DFT results

| crystal | space group | system | theory | remark | result | experiment |
|---|---|---|---|---|---|---|
| ordered Ga0.2Al0.8As | R3m | - | GGA-PBE | - | bulk modulus B0 66 GPa | - |
| ErPt(211) surface | Pnma | - | r²SCAN | - | E_vac − EF 3.43 eV | - |
| cubic perovskite rubidium magnesium fluoride | Pm-3m | - | GGA-PBEsol | without LO-TO splitting | highest optical phonon frequency at Γ 408 cm⁻¹ | - |
| InYAl2N4 | I-4 | - | GGA-PBEsol | - | CBM effective mass 0.25 m0 | - |
| SrPbSb2 | P4/mmm | wavelength: 532, thickness: 10 | GGA-PBEsol | - | CIELAB chroma C*ab 6; total solar absorptance of a smooth, flat surface 24 %; visible light transmittance of a film 10 nm thick 23 %; width of the energy window where the principal components of Re ε differ in sign 0.00 eV; absolute reflectance anisotropy between polarizations at 532 nm 3 points | - |
| TaTi2VO8 | Cm | - | r²SCAN | doubtful | hole eff. mass (directional harmonic avg.) 4.685 m0 | - |
| elpasolite K2NaCrF6 | - | - | r2SCAN+rVV10 | - | net magnetic moment μ 0.00 μB/atom | - |
| tetragonal Ba2CuTeO6 | I4/m | - | GGA-PBE | - | net magnetic moment μ 0.00 μB/atom | - |
| rock salt strontium sulphide | - | [001], [110] shear strain component = +3% | PBE+D3 | - | hole eff. mass (directional harmonic avg.) 0.577 m0; strain energy per atom 1.898 meV atom⁻¹; stress in shear 0.744 GPa | - |
| w-boron nitride | P6_3mc | under biaxial strain of -1% in the (10-10) plane | GGA-PBEsol | - | softest optical mode frequency at q = 0 (negative if unstable) 468.4 cm⁻¹; directionally averaged lattice thermal conductivity κL at 300 K 792.3 W/(m·K); κL (⊥ c, 300 K) 808.0 W/(m·K); c-axis phonon thermal conductivity κph at T = 300 K 760.9 W/(m·K); lattice thermal conductivity (κxx + κyy + κzz)/3 at 300 K with one isotope per element 1446 W/(m·K) | unstrained BN (cubic, F-43m): thermal conductivity 6 W/(cm K), or 600 W/(m K) (300 K); unstrained BN (h-BN, P63/mmc): thermal conductivity 602 W/(m K) (in the basal plane, 298 K, trilayer, uncertainty 247); unstrained BN (hexagonal (α-BN), P63/mmc): thermal conductivity 2.9 W/(m K) (along c) |
| NbWO2F6 | Cm | - | r2SCAN+rVV10 | - | heat of formation -2.90 eV atom⁻¹ | - |
| Ta4PbAs3 | Pmm2 | - | r²SCAN | - | density 12.82 g cm⁻³; decomposition energy ΔEd (compound minus competing phases) 277 meV atom⁻¹; E_coh per atom 5.64 eV atom⁻¹; electronic density of states at the Fermi level N(EF) 0.58 per eV per atom | - |
| CaTl3 | Pm-3m | - | GGA-PBEsol | - | density 10.11 g cm⁻³; mean nearest-neighbor separation 3.361 Å; unit-cell parameter a 4.753 Å; average of the 12 shortest interatomic distances from the Tl site 3.361 Å | a = 4.804 Å (ordered Cu3Au type) |
| ZrTi2B6 | R-3m | - | GGA-PBE | - | polycrystalline shear wave velocity 6.914 km s⁻¹; θD^el 1077 K | - |
| antifluorite rubidium telluride | - | - | PBEsol+D3(BJ) | - | calculated Eg (direct) 2.318 eV | - |
| ordered SnS0.5Te0.5 | Pm | - | GGA-PBE | - | heat of formation -0.31 eV atom⁻¹ | - |
| Ga4GeSiTe2 | I-4 | - | DD-RSH-CAM with spin-orbit coupling | - | calculated minimum direct energy gap less the fundamental gap with the dielectric-dependent range-separated hybrid DD-RSH-CAM 0.13 eV | - |
| Ca2Bi | I4/mmm | - | r2SCAN+rVV10 | - | heat of formation -0.94 eV atom⁻¹ | - |
| cubic perovskite strontium metasilicate | - | - | r²SCAN | - | V/N 9.8 Å3/atom | SrSiO3 (C2/c): volume 14.87 Å³/atom (293 K, diffraction) |
| La2TiO5 | P2_1/m | - | r²SCAN | - | density 5.46 g cm⁻³; decomposition energy ΔEd (compound minus competing phases) 36 meV atom⁻¹; E_coh per atom 6.99 eV atom⁻¹ | La2TiO5 (Pnma): density 5500 kg/m³ |
| LaZnGeI | P-3m1 | - | r2SCAN+D4 | - | heat of formation -1.01 eV atom⁻¹ | - |
| BAsH4 | Amm2 | - | HSE | - | calculated minimum direct band gap 5.73 eV | - |
| ordered HgTe0.5S0.5 | R-3m | - | MACE-MPA-0 (machine-learned potential) | - | V/N 25.8 Å3/atom | - |
| o-lithium manganese(III) oxide | - | - | GGA-PBE | - | net magnetic moment μ 0.00 μB/atom | - |
| Tl2BaSnSe4 | I-42m | - | r²SCAN | - | density 6.53 g cm⁻³; E_coh per atom 3.42 eV atom⁻¹ | - |
| RbBF4 (rubidium tetrafluoroborate) | F-43m | - | r²SCAN | - | rubidium p-band centre (occupied states only) -6.33 eV | - |
| Hg6Si2O7 | C2/m | freestanding sheet, number of layers: 2 | PBE+D3(BJ) | - | cleavage energy Ecl 0.97 J m⁻² | - |
| ordered Ba0.5Sr0.5I2 | P2_1/c | - | HSEsol | - | heat of formation -1.95 eV atom⁻¹ | - |
| La3YI2O12Cl2 | P21212 | - | r²SCAN | - | heat of formation -2.18 eV atom⁻¹ | - |
| BaAuSi | P-6m2 | - | r²SCAN | - | V/N 27.2 Å3/atom | - |
| Sr3Zr2TiO9 | Cmmm | - | GGA-PBEsol | - | softest optical mode frequency at q = 0 (negative if unstable) -178.8 cm⁻¹ | - |
| Sr2MgWO6 (strontium magnesium tungstate) | P2_1/c | - | r²SCAN | - | decomposition energy ΔEd (compound minus competing phases) -55 meV atom⁻¹ | - |